Calculated properties

[DFT-PBEsol] 211 MAX phase AlNb2C, Bi-on-Al substitution, site fraction 1/8: N(E) within ~0.4 eV of EF = 0.394 states/eV per atom
[r²SCAN+U+rVV10 shifted to the HSE06 gap] FeKBr3 (Pnma): photon energy hν at the 1 per micron onset of direct absorption = 3.88 eV, calculated E_onset − Eg = 0.11 eV, photon energy hν at the 10 per micron onset of direct absorption = 4.06 eV, α_dir(589 nm) = 0.00 per μm, limiting efficiency of a 0.5-micrometre-thick solar cell based on the direct absorption spectrum = 0.1 %
[DFT-HSE06] In2NP (P3m1), (0001) in-plane biaxial strain of +0.75%: calculated Eg = 0.0 eV
[DFT-r2SCAN] Zr4AgN2 (Cmcm): orbital-resolved DOS at EF for Zr 4d (eV⁻¹ per Zr atom) = 0.49, orbital-resolved DOS at EF for Ag 4d (eV⁻¹ per Ag atom) = 0.075, orbital-resolved DOS at EF for N 2p (eV⁻¹ per N atom) = 0.068
[PET-OMAD-S (machine-learned potential)] sinoite (disilicon dinitride oxide), (010) in-plane biaxial strain of -3%: V/N = 11 Å^3/atom; vs experiment: unstrained Si2N2O (Cmc21): volume 11.81 Å³/atom (diffraction)
[r²SCAN+rVV10] Ga2InBa2As4 (C2/m): orbital-resolved DOS at EF for Ba 5d (eV⁻¹ per Ba atom) = 0.25, orbital-resolved DOS at EF for In 5s (eV⁻¹ per In atom) = 0.40, orbital-resolved DOS at EF for In 5p (eV⁻¹ per In atom) = 0.087, orbital-resolved DOS at EF for Ga 4s (eV⁻¹ per Ga atom) = 0.13, orbital-resolved DOS at EF for Ga 4p (eV⁻¹ per Ga atom) = 0.099, orbital-resolved DOS at EF for As 4s (eV⁻¹ per As atom) = 0.016
[r²SCAN+U] MgMo2O5 (Cmcm): one-dimensional r.m.s. amplitude of vibration of magnesium atoms at 298 K = 0.077 Å, one-dimensional r.m.s. amplitude of vibration of molybdenum atoms at 298 K = 0.060 Å, one-dimensional r.m.s. amplitude of vibration of oxygen atoms at 298 K = 0.087 Å
[DFT-r2SCAN] ScAgSe2 (R3m): shortest Ag–Se distance = 2.54 Å, shortest Sc–Se distance = 2.67 Å
[rev-vdW-DF2] WAgP2S6 (P2/c): formation energy per atom = -0.4 eV/atom
[r²SCAN+rVV10 with HSE06 band edges] rhombohedral MoS2(0001)/rhombohedral Ga2O3(0001) heterostructure: valence band offset (MoS2 relative to Ga2O3) = 1.61 eV, conduction band offset (MoS2 relative to Ga2O3) = -1.62 eV
[DFT-PBEsol] Sn4ZnFe2 (R-3m) (remark: not the ground state): formation energy per atom = 0.1 eV/atom
[DFT-r2SCAN] BaAg2GaAl (Imm2): ε″ (interband, 3 eV) = 7.5, ε″ (interband, 5 eV) = 4.8